Formula & Space group & System & Functional & Remark & Result & experiment \\
\hline
AlRu$_4$Ge$_3$ & #146 & - & DFT (r2SCAN) & - & average vacancy-set energy 1.18 eV & - \\
RhGaCa$_2$O$_5$ & #36 & - & DFT (r2SCAN) & signs depend on the cell's orientation & d$_{33}$ (SHG) 2.42 pm/V; d$_{32}$ (SHG) 2.39 pm/V; d$_{31}$ (SHG) -2.28 pm/V & - \\
GaCu$_2$Pt$_3$ & #65 & - & DFT (r2SCAN) & - & unscreened Drude ħω_p 6.33 eV; smallest principal Drude plasma energy ħω_p 5.57 eV; −Re(ε)/Im(ε) at a wavelength of 633 nm 0.23; solar absorptance of an opaque sample 35 %; light transmittance τ$_v$ of a 10 nm layer 26 %; width of the hyperbolic region 0.00 eV & - \\
NaAuI$_4$O$_{12}$ & #1 & - & hybrid DFT (HSE06) & - & calculated min. direct gap 3.63 eV; calculated E$_g$^SOC 3.62 eV; calculated lowest direct energy gap with spin–orbit effects 3.66 eV & band gap 2.6 eV \\
AlRhRuSc & #216 & - & DFT (r2SCAN) & - & bare plasma frequency ω$_{pl}$ 5.55 eV; v$_F$,rms 5.50 ×10⁵ m/s; ρ$_0$ × λ 9.26 ×10⁻¹⁶ Ω m² & - \\
yttrium aluminium monoclinic (Al$_2$Y$_4$O$_9$) & - & substitutional Mg on the Al site, Wyck. 4e, frac. coords 0.09 0.68 0.38, defect's lowest-energy growth limit & r2SCAN with HSE06 band edges & - & defect formation energy E^f for a mid-gap Fermi level 0.34 eV & - \\
Pt$_6$PdW & #123 & - & DFT (r2SCAN) & - & reflectance at 450 nm 69 %; reflectance at 550 nm 69 %; reflectance at 633 nm 72 %; reflectance at 650 nm 73 % & - \\
In$_2$BaO$_4$ & #14 & O vacancy, Wyck. 4e, frac. coords 0.09 0.69 0.45, defect's lowest-energy growth limit & r2SCAN with HSE06 band edges & - & charge-state +2 formation energy (E$_F$ at the VB maximum) -3.75 eV; charge-state 0 formation energy (E$_F$ at the VB maximum) 1.21 eV & - \\
Cu$_3$Pd$_4$Ta & #139 & - & DFT (r2SCAN) & - & C$_{11}$ 246 GPa; C$_{12}$ 155 GPa; C$_{13}$ 158 GPa; C$_{33}$ 224 GPa; C$_{44}$ 88.6 GPa; C$_{66}$ 98.6 GPa & - \\
Lu4Ru7Ge6 & Im-3m & - & DFT (r2SCAN) & - & formation energy from the elements -0.65 eV per atom & - \\
La2Pt3SnGe4 & P-4m2 & - & DFT (r2SCAN) & - & N_5d(E$_F$) of La in states/(eV·La atom) 0.31; N_4f(E$_F$) of La in states/(eV·La atom) 0.073; N_5d(E$_F$) of Pt in states/(eV·Pt atom) 0.19; N_5s(E$_F$) of Sn in states/(eV·Sn atom) 0.089; N_5p(E$_F$) of Sn in states/(eV·Sn atom) 0.15; N_4s(E$_F$) of Ge in states/(eV·Ge atom) 0.054 & - \\
Ir$_6$YGe$_4$ & #187 & - & DFT (r2SCAN) & - & color coordinate L* 75; colour parameter a* 0.00; yellowness (b*) 1; C*$_{ab}$ 1 & - \\
C$_4$H$_{16}$B$_5$NO$_{11}$ & #1 & - & r2SCAN with spin–orbit coupling & - & spin splitting of the valence band 0.00 meV; magnitude of the conduction-band spin splitting 0.00 meV & - \\
CuPd$_4$ & #87 & - & DFT (r2SCAN) & - & calculated band gap 0.00 eV & - \\
GaAs & - & Sn-Sn pair (Sn$_{\mathrm{Ga}}$–Sn$_{\mathrm{Ga}}$) & hybrid DFT (HSE06) & - & complex binding energy (Fermi energy at the valence band edge, isolated defects minus complex) -0.29 eV; complex binding energy (Fermi energy at mid-gap, isolated defects minus complex) -0.29 eV; complex binding energy (Fermi energy at the conduction band edge, isolated defects minus complex) -0.29 eV; complex binding energy (neutral pair from neutral constituents, isolated defects minus complex) -0.29 eV & - \\
Sc$_2$MgSiN$_4$ & #121 & - & mBJ & - & effective mass of electrons 1.16 m0 & - \\
La$_2$SiO$_7$C & #2 & - & DFT (r2SCAN) & - & most intense Raman peak 302 cm^-1; Raman peak area percent (strongest line) 10; scattering efficiency per unit path length and solid angle of the strongest Raman peak 31 ×10⁻⁹ per cm per sr; Raman efficiency (total) 320 ×10⁻⁹ per cm per sr; isotropic average of the electronic dielectric tensor 3.46 & - \\
PbAu$_5$K$_3$ & #74 & - & DFT (r2SCAN) & - & modulus of elasticity in shear 17 GPa; modulus of elasticity 44 GPa & - \\
Ag2FeInO4 & P-3m1 & at 600 K & r2SCAN+U & - & a-axis κ$_{ph}$ within one 100 nm crystallite 4.7 W m-1 K-1; intragrain lattice thermal conductivity along b for a grain size of 100 nm 4.7 W m-1 K-1; lattice contribution to the thermal conductivity along c within one grain of size 100 nm 5.4 W m-1 K-1 & - \\
InAuS$_2$ & #13 & - & DFT (r2SCAN) & - & mean Au Bader volume 26.9 Å³; mean In Bader volume 15.3 Å³; mean S Bader volume 24.1 Å³ & - \\
ZnGeF$_6$ & #148 & electrons & r2SCAN with spin–orbit coupling & - & absolute Seebeck coefficient S(T = 900 K) at doping level N = 1e+18 cm⁻³ -557 μV K⁻¹; absolute Seebeck coefficient S(T = 900 K) at doping level N = 1e+19 cm⁻³ -360 μV K⁻¹; absolute Seebeck coefficient S(T = 900 K) at doping level N = 1e+20 cm⁻³ -174 μV K⁻¹ & - \\
MoMgN$_2$ & #194 & +3% equibiaxial strain in (10$\bar{1}$0) & DFT (r2SCAN) & - & lowest zone-center optical phonon frequency (negative if imaginary) 105.4 cm^-1; mean electronic dielectric constant ε$_∞$ 11.31; polarization-averaged long-wavelength refractive index 3.363 & - \\
NiCo2Sn2 & Pmma & - & DFT (PBEsol) & - & formation energy from the elements -0.17 eV per atom & - \\
AuCuCa$_2$O$_4$ & #123 & - & hybrid DFT (HSE06) & - & calculated band gap 0.00 eV & - \\
Sn$_3$As$_2$S$_6$ & #147 & - & r2SCAN+rVV10 & - & ratio of bulk modulus to shear modulus 3.00; longitudinal sound velocity 3.56 km s⁻¹; shear sound velocity 1.71 km s⁻¹; v$_m$ 1.92 km s⁻¹; Debye temperature 196 K; amorphous limit of the lattice thermal conductivity 0.46 W m-1 K-1 & - \\
cinnabar-type HgO & - & +2.4% uniaxial deformation along [0001] & DFT (LDA) & - & calculated band gap 1.07 eV & unstrained HgO (Pnma): band gap 2.15 eV (300 K) \\
GaBaN & #129 & - & DFT (LDA) & - & formation energy from the elements -0.59 eV per atom & - \\
PdSrO$_3$ & #182 & - & SevenNet-0 (machine-learned potential) & without LO-TO splitting & ω$_{max}$(Γ) 592 cm^-1 & - \\
UHf3C4 & R-3m & - & DFT (r2SCAN) & - & volume 13.2 A^3/atom & - \\
Lu2Ti0.2Sn1.8O7 & Fd-3m & random alloy & DFT (r2SCAN) & - & formation energy from the elements -2.87 eV per atom & - \\
monoclinic GaTe & #12 & - & r2SCAN+rVV10 & - & volume 30.4 A^3/atom & volume 29.94 Å³/atom (diffraction) \\
Ca2Au2Ga3 & C2/m & - & DFT (r2SCAN) & - & ε$_2$^inter(0.5 eV) 91; ε$_2$^inter(0.75 eV) 58; ε$_2$^inter(1 eV) 40; ε$_2$^inter(1.25 eV) 29; ε$_2$^inter(1.5 eV) 23; ε$_2$^inter(2 eV) 17 & - \\